Computed values

Pd$_8$Fe in I4/mmm; r2SCAN; net moment: 0.70 μB/atom
TaVGaC in P63mc; r2SCAN; resistivity times mean free path along worst axis: 32.0 ×10⁻¹⁶ Ω m²; spin polarisation of current: -9 %
TiAl3-type Ga$_3$Hf; r2SCAN; energy of formation: -0.41 eV/atom; vs lab value: formation enthalpy = -0.439 eV per atom (by direct synthesis calorimetry)
colusite Cu$_{13}$Ge$_3$WS$_{16}$; r2SCAN; energy of formation: -0.44 eV/atom